r2SCAN run on MgBe2H6 (space group P-31m, No. 162) finished: density = 1.31 g cm⁻³, signed distance to the hull of all other phases (positive above) = 78 meV/atom, energy of cohesion = 2.66 eV atom⁻¹
r2SCAN run on CaCuZn (space group C2/m, No. 12) finished: Re ε_r at 633 nm wavelength = -12, imaginary dielectric function ε_2(633 nm) = 17
r2SCAN run on Nb3Fe8Ga (space group P3m1) (remark: metallic, and in good metals electrons carry most of the heat) finished: Pugh ratio (K/G) = 1.97, P-wave velocity V_P = 5.72 km/s, S-wave velocity V_S = 3.15 km/s, average speed of sound = 3.51 km/s, Debye temperature T_D = 440 K, minimal lattice thermal conductivity (k_min) = 1.2 W/(m K)
r2SCAN run on berthierite (FeSb2S4) (space group Pnma) finished: B_0 = 33 GPa [measured: bulk modulus = 37.2 GPa (single crystal, 295 K, single-crystal X-ray diffraction to 8 GPa)]
HSE06 run on IrSb2 (space group P21/c, No. 14), temperature: 600 finished: phonon thermal conductivity along c at 600 K from Boltzmann transport calculations with the HSE06 hybrid functional = 11.16 W/(m K)
r2SCAN run on Ag2V3SbS6 (space group Amm2, No. 38) finished: minimum vanadium–sulfur bond distance d_min = 2.33 Å, minimum silver–sulfur bond distance d_min = 2.60 Å, minimum antimony–sulfur bond distance d_min = 2.66 Å
r2SCAN run on SrCaCu2As2 (space group P-3m1, No. 164) finished: modulus of elasticity in shear = 48.2 GPa, Young's modulus (Y) = 117 GPa, Poisson ratio = 0.21, density = 5.33 g cm⁻³, hydrostatic bulk modulus = 64.6 GPa, universal anisotropy = 0.44
r2SCAN run on Hf3IrC (space group Cmcm, No. 63) finished: ρ × λ (worst axis) = 31.4 ×10⁻¹⁶ Ω m²
r2SCAN + spin-orbit coupling run on MgH2P2O6·4H2O (space group P-1, No. 2) finished: spin-orbit-induced spin splitting in the valence band = 0.00 meV, spin-splitting parameter α of the valence band = 0.00 eV Å, spin splitting of the conduction band = 0.00 meV, CB spin-splitting coefficient α = 0.00 eV Å
MACE-MPA-0 (machine-learned potential) run on Ti8PdSi2Sb4 (space group C2), neutral O interstitial, 30-atom cell, from the pure elements finished: formation energy = -2.57 eV
PBEsol run on AgCaSbO4 (space group I-4, No. 82) finished: lowest zone-center optical phonon frequency (negative if imaginary) = 37.89 cm^-1
SCAN+rVV10 run on TiRhNi2 (space group I4/mmm, No. 139) finished: DOS within ~0.2 eV of E_F = 0.596 states/eV per atom, mean magnitude of the group velocity on the Fermi surface = 2.726 10⁵ m/s, spin polarization near E_F = -44.27 %, highest spin magnetic moment among all atomic sites = 0.491 μ_B
r2SCAN run on CsCl-type MgPd finished: volume per atom = 15.7 Å³/atom [measured: volume = 15.78 Å³/atom (diffraction)]
r2SCAN + spin-orbit coupling run on MgFe2Rh3 (space group P4/mmm, No. 123) finished: Fe orbital magnetic moment (spin quantization axis along c) = 0.050 μ_B
r2SCAN+rVV10 with HSE06 band edges run on monoclinic Bi2Se3O10(100) covered by monoclinic As2Te3(001) finished: valence band offset ΔE_v (positive if lower in Bi2Se3O10) = 4.10 eV, conduction band offset ΔE_c (positive if lower in Bi2Se3O10) = 0.0733 eV
r2SCAN run on YZr3Al8 (space group R3m, No. 160) finished: ρ × λ (worst axis) = 34.4 ×10⁻¹⁶ Ω m², spin polarisation of the current = -24 %
r2SCAN+U run on CdMoF6 (space group R-3) finished: E_form = -2.64 eV atom⁻¹
r2SCAN + spin-orbit coupling run on K4UO5 (space group P-1), holes (remark: The holes are so heavy that they may hop rather than move in bands, which the calculation assumes) finished: absolute Seebeck coefficient S(T = 300 K) at doping level N = 1e+18 cm⁻³ = 757 uV/K, absolute Seebeck coefficient S(T = 300 K) at doping level N = 1e+19 cm⁻³ = 558 uV/K, absolute Seebeck coefficient S(T = 300 K) at doping level N = 1e+20 cm⁻³ = 361 uV/K, absolute Seebeck coefficient S(T = 300 K) at doping level N = 1e+21 cm⁻³ = 169 uV/K
r2SCAN run on Gd2Au5Al10Si2 (space group I4/mmm, No. 139) finished: modulus of elasticity in shear = 49.2 GPa, Young's modulus (Y) = 129 GPa, Poisson ratio = 0.31, density = 7.68 g cm⁻³, hydrostatic bulk modulus = 113 GPa, universal anisotropy = 0.19
r2SCAN+rVV10 run on amorphous AlMgON (43.2 at.% Al, 2.8 at.% Mg, 27 at.% O and 27 at.% N) (remark: a learned potential made the glass) finished: density = 3.02 g cm⁻³
HSE06 run on CaAgAsS3 (space group P213, No. 198) finished: calculated energy band gap = 3.63 eV
r2SCAN with HSE06 band edges run on 27R-SiC, C vacancy (V_C), position 3a, x/a = 0, y/b = 0, z/c = 0.25 finished: (-2/-1) thermodynamic transition level above the valence band edge = 2.88 eV, (-2/-1) thermodynamic transition level below the conduction band edge = 0.04 eV
r2SCAN run on MgTi2Sn (space group P4/mmm, No. 123) finished: absolute value of the spin moment μ_S at the Ti site (SOC included) = 1.13 μ_B
r2SCAN+rVV10 run on C14H8N4S2 (space group P21/c, No. 14) finished: hull distance = 262 meV/atom, energy of cohesion = 5.32 eV atom⁻¹, density = 1.67 g cm⁻³
HSE06 run on amorphous ZrO2, O-site P (P_O) (remark: this method missed its lab check; a learned potential made the glass; only 2 of 6 sites gave a value) finished: standard deviation of the vertical +1 → 0 trap level above the valence band edge, taken over sites = 0.19 eV
r2SCAN run on Ca4TlPb3 (space group P4/mmm, No. 123) finished: E_form = -0.61 eV atom⁻¹
r2SCAN run on Sr4Al6O12(SO4) (space group I-43m, No. 217) finished: hull distance = 9 meV/atom, energy of cohesion = 5.97 eV atom⁻¹, density = 3.11 g cm⁻³
r2SCAN run on Y3PdIn3Ge2 (space group P-62m, No. 189) finished: E_form = -0.80 eV atom⁻¹
r2SCAN run on Lu3Si5/Si(100) interface, with segregated Cl finished: energy per unit interface area = 0.55 J/m2
r2SCAN+rVV10 run on InSiTe (space group R-3m, No. 166), at a temperature of 300 K finished: median velocity of phonons carrying heat along the worst-conducting direction = 0.52 km/s, median lifetime of the phonons responsible for heat conduction along the hardest heat-flow direction = 69 ps
r2SCAN+rVV10 run on Cs2Li4BiSb (space group Pmm2) finished: E_form = -0.66 eV atom⁻¹
HSE06 run on Mg3AsN (space group Pnma, No. 62) finished: calculated energy band gap = 2.28 eV